rocksalt lead selenide (space group No. 225); PBEsol; atomic volume: 28 A^3/atom; vs observed: volume = 28.71 Å³/atom (diffraction)
Ni3Cs2S4 (space group No. 194); HSE06; calculated direct band gap: 2.75 eV
AgAsSe2 (space group R3m); HSE06; calculated energy gap: 0.8 eV; vs observed: AgAsSe2 (rocksalt (B1), Fm-3m): band gap = 0.9 eV
Zr2CO (space group No. 166); r2SCAN; ρ(300 K) for 8 nm × 8 nm wire from r2SCAN: 23.4 μΩ cm